formula; symmetry; case; measured; method; remark; calculated energy band gap [eV]
Ba8Fe8O21; P1; -; -; r²SCAN+U; -; 0.60
Mg2MnRhAs2; Ibam; -; -; HSE06; -; 0.00
K3B6O10Br; R3m; structure relaxed at the r²SCAN level; -; an optimally tuned hybrid with spin-orbit coupling; -; 8.95
KScTe2; R-3m; -; -; HSE06; -; 1.61
Ba8Cr3N8; C2/m; -; -; HSE06; -; 0.32
Li2Ca2Ta3O10; I4/mmm; -; -; r2SCAN; -; 0.00
TlBaNpS4; I4mm; -; -; HSE06; -; 1.48
Sr(BF4)3; P63/m; -; -; HSE06; -; 0.00
Cu2GeS3; Imm2; -0.75% uniaxial strain along [010]; unstrained Cu2GeS3 (Cc): band gap = 1.59 eV (exciton photoluminescence); HSE06; doubtful; 0.75
orthorhombic LuFeO3; -; using the r2SCAN+U-optimized structure; optical gap = 2.06 eV (orthorhombic perovskite, powder, UV-visible absorbance); HISS; -; 4.70
Zr3SnO8; Immm; -; -; evGW0@r²SCAN; -; 4.52
Fe3Ge; Pm-3m; -; -; HSE06; -; 0.00
YCu5Ga2; Immm; -; -; r2SCAN; -; 0.00
Cs4ZnAsP; R3m; -; -; HSE06; -; 1.32
NiSn(SO4)2; C2/m; -; -; r²SCAN+U; -; 3.93
Hf3ZrCN3; I4mm; -; -; HSE06; -; 0.00